At the r²SCAN level, AlScTeO6 in P42nm shows a formation enthalpy of -2.5 eV per atom.
According to LDA, Sn2PbCaO6 in P4/mmm (remark: doubtful: it includes the strain energy of another functional's geometry) has a formation enthalpy of -2.0 eV per atom.
According to HSE06, IrCd3O6 in R-3 has a formation enthalpy of -0.8 eV per atom.
According to SOGGA, TaRu2RhAl2 in P4mm has a formation enthalpy of -0.7 eV per atom.
According to r²SCAN, lautite (CuAsS) has a formation enthalpy of -0.3 eV per atom. In experiments on it, the formation enthalpy is -64.3 kJ/mol (at 298 K, by electromotive force measurements).
According to r²SCAN, AmSiF7 in P21 has a formation enthalpy of -3.7 eV per atom.
At the r²SCAN level, monoclinic VLaO4 shows a formation enthalpy of -3.3 eV per atom.
At the r²SCAN level, HoIrSn in P-62m shows a formation enthalpy of -0.9 eV per atom.
According to SevenNet-l3i5 (machine-learned potential), Al5CoFe4 in P4/mmm has a formation enthalpy of -0.4 eV per atom.
According to r²SCAN, WN2 in Fd-3m has a formation enthalpy of -0.3 eV per atom.
According to r2SCAN+rVV10, LaCs3Br6 in C2/c has a formation enthalpy of -2.2 eV per atom.
At the r2SCAN+U level, rhombohedral CoLaO3 shows a formation enthalpy of -2.5 eV per atom. As measured, CoLaO3 (R-3c) has a formation enthalpy of -1232 kJ/mol (powder, 298.15 K, acid solution calorimetry).
At the PET-OMat-S (machine-learned potential) level, MnV3Hf2 in R-3m shows a formation enthalpy of -0.2 eV per atom.
At the r²SCAN level, InPtPd14 in Amm2 shows a formation enthalpy of -0.1 eV per atom.
At the r²SCAN level, YLaCa in P4/nmm shows a formation enthalpy of 0.0 eV per atom.
According to SevenNet-0+D3(BJ) (machine-learned potential), AgRbCsSb in P21/m (remark: doubtful: it relaxed to a cell whose proportions differ from the given one's by over 8%) has a formation enthalpy of -0.4 eV per atom.
At the r²SCAN level, MoNiIr in P21/m shows a formation enthalpy of -0.2 eV per atom.
According to r²SCAN, CuLiF5 in C2/c has a formation enthalpy of -1.8 eV per atom.
According to HSE06, Zr2Sr3O7 in I4/mmm has a formation enthalpy of -3.3 eV per atom.
At the BEEF-vdW level, CuZnP2O7 in C2/c (remark: doubtful: it includes the strain energy of another functional's geometry) shows a formation enthalpy of -1.8 eV per atom.
According to r²SCAN, InYSr in P4/nmm has a formation enthalpy of -0.4 eV per atom.
At the r2SCAN+U level, CsPuVCl6 in P312 shows a formation enthalpy of -2.1 eV per atom.
At the r²SCAN level, IrCu2O4 in P-1 shows a formation enthalpy of -0.8 eV per atom.
At the r²SCAN level, BaAu2AlGe in P4/nmm shows a formation enthalpy of -0.6 eV per atom.
At the TPSS level, SnSi3 in Cm (remark: doubtful: it includes the strain energy of another functional's geometry) shows a formation enthalpy of 0.1 eV per atom.
According to r²SCAN, In8Mg3Ba3 in Immm has a formation enthalpy of -0.5 eV per atom.
According to r²SCAN, ZnCuScAsP in P3m1 has a formation enthalpy of -0.8 eV per atom.
At the r²SCAN level, CaAl2GeO6 in C2/c shows a formation enthalpy of -2.9 eV per atom.
According to LDA, GaLi3I4 in I4/mmm has a formation enthalpy of -1.3 eV per atom.
According to r2SCAN+rVV10, NiZnY2Se5 in Cm has a formation enthalpy of -1.4 eV per atom.
At the r²SCAN level, AgPtSr4 in P4/mmm shows a formation enthalpy of -0.4 eV per atom.
At the r2SCAN+D3(BJ) level, Ti2ZrS3Se3 in Cm shows a formation enthalpy of -1.5 eV per atom.